formula  space group  system  method  remark  result  measured
C8H12B2N4O5  P2_12_12  -  r2SCAN+rVV10  -  2p orbital population per O atom (occupied states) 5.0; barycentre of the filled part of the O 2p band referenced to the valence band edge Ev -3.30 eV; 2p orbital population per N atom (occupied states) 3.7; barycentre of the filled part of the N 2p band referenced to the valence band edge Ev -3.66 eV  -
Ca2YS3  P-3m1  +3% uniaxial strain along [0001]  DFT-LDA  -  theoretical band gap Eg 0.00 eV  -
pyrite-type SnO2  Pa-3  -  G0W0 with the Wannier-Mott model (from r2SCAN)  with the binding by the Wannier-Mott model  lowest direct excitonic transition energy from G₀W₀ and the Bethe–Salpeter equation 2.92 eV  -
Ti7TaC8  Fm-3m  single iron impurity atom  r2SCAN meta-GGA  it replaces Ta  enthalpy of solution at saturation 2.07 eV; volume difference relative to the pure host -5.2 Å³ per solute atom; solute magnetic moment 2.2 Bohr magnetons  -
LaAs2P3  P21/m  -  HSE06 with spin–orbit coupling  -  electrical conductivity per relaxation time σ/τ of the undoped material in its most conductive direction at 300 K 0.39 ×10¹⁸ per Ω m s; electrical conductivity per relaxation time σ/τ of the undoped material in its most conductive direction at 600 K 2.7 ×10¹⁸ per Ω m s; electrical conductivity per relaxation time σ/τ of the undoped material in its most conductive direction at 900 K 6.5 ×10¹⁸ per Ω m s; undoped σ/τ along the second-best conducting axis at 300 K 0.39 ×10¹⁸ per Ω m s; undoped σ/τ along the second-best conducting axis at 600 K 2.6 ×10¹⁸ per Ω m s; undoped σ/τ along the second-best conducting axis at 900 K 6.4 ×10¹⁸ per Ω m s  -
NiPt2Cu5  Pbam  -  r2SCAN meta-GGA  -  bare plasma frequency ωpl 5.32 eV; √⟨v_F²⟩ 5.35 ×10⁵ m/s; ρ0 × λ 11.0 ×10⁻¹⁶ Ω m²; min. plasma freq. 5.03 eV; largest principal plasma frequency 5.46 eV; resistivity scaling figure of merit ρλ for the best axis 10.2 ×10⁻¹⁶ Ω m²  -
HfZr3Si2  Fmm2  -  r2SCAN meta-GGA  -  elastic constant C44 85.8 GPa; elastic constant C55 120 GPa; elastic constant C66 119 GPa  -
alpha-YPS  -  -  r2SCAN meta-GGA  -  shear modulus of elasticity 55.8 GPa; elastic modulus (E) 148 GPa; Poisson's coefficient ν 0.32; density 4.37 g/cc; incompressibility K 135 GPa; AU 1.1  density 4.18 g/cm³ (α, theoretical (X-ray) density); Y2Si2O7 (C2/m): shear modulus 65 GPa, Poisson's ratio 0.32; Y2Si2O7 (beta (type C), C2/m): Young's modulus 188 GPa (ceramic, 300 K, nanoindentation); Y2Si2O7 (γ, P21/c): bulk modulus 112 GPa (ceramic)
CaZn2(BO3)2  P-3  -  r2SCAN+rVV10  elastically unstable  elastic constant C11 214 GPa; elastic constant C12 93.2 GPa; elastic constant C13 31.6 GPa; elastic constant C33 57.8 GPa; elastic constant C44 -26.5 GPa; elastic constant C14 -10.3 GPa  -
Sr2GeSe4  Ama2  Ni on Ge's site  r2SCAN+rVV10 with HSE06 band edges  -  E_ZPL (electron capture, initial charge 0) 1.74 eV; dFC (electron capture, initial charge state 0) 0.48 eV; average vibrational quantum for electron capture by a centre of charge 0 16 meV; lower bound on the Huang–Rhys factor S for electron capture in charge state 0 29.4; classical electron capture barrier for charge state 0 0.82 eV; luminescence peak if a centre of charge 0 captures an electron radiatively 1.26 eV  -
Ga5Al2P3Sb4  R3m  at 4.5 GPa  r2SCAN meta-GGA  -  lowest Γ-point phonon frequency excluding acoustic modes (imaginary reported as negative) 30.20 cm-1  -
Li2La8Si6O24(O2)  P3  -  r2SCAN meta-GGA  -  theoretical band gap Eg 3.27 eV  -
beta′-Mg9Si5(10-10) surface  -  terminated by half a plane of Si over 3 Mg  r2SCAN meta-GGA  -  average surface stress (fxx + fyy)/2 (positive in tension) 0.5 N/m  -
manganese monogermanide (MnGe)  P6/mmm  (10-10) surface plane, 11.6 Å slab  HISS  -  theoretical band gap Eg 0.00 eV  bulk MnGe (P213): band gap 0 eV (a metal, no gap)
AgMo/HfO2  -  -  r2SCAN with HSE06 band edges  a learned potential made the glass; doubtful  ΦBp 3.93 eV  -
HgAsP  P41212  temperature: 600, bands: hse06, carriers: holes, doping: 19  phonons at Γ and the response to a field (r2SCAN)  -  ε_static as supplied to AMSET 19.9; ħω_po 9 meV  -